Computed values

HSE gives monoclinic Tl₂BaTcBr₈ in P2/m a calculated bandgap of 1.79 eV.

HSE gives SrB4O7 in Pmn21 a calculated bandgap of 9.22 eV. In the lab, it shows an optical gap of 10.33 eV (orthorhombic Pmn21, optical absorption edge).

HSE gives monoclinic Ti₁₀TaNb in C2/m (+3.6% (001) biaxial strain, out-of-plane dimension fixed) a calculated bandgap of 0.00 eV.

HSE gives Cs3K(TeO3)2 in P-1 a calculated bandgap of 4.56 eV.

r²SCANh predicts that PoTe15O48 in R-3 has a calculated bandgap of 2.56 eV.

HSE gives monoclinic Cu₂CdSiTeS₃ in Cm a calculated bandgap of 1.71 eV.

r²SCAN gives monoclinic NaCuAl₂Te₄ in C2/m a calculated bandgap of 1.48 eV.

HSE gives rhombohedral SrPb₂US₆ in R3 a calculated bandgap of 2.03 eV.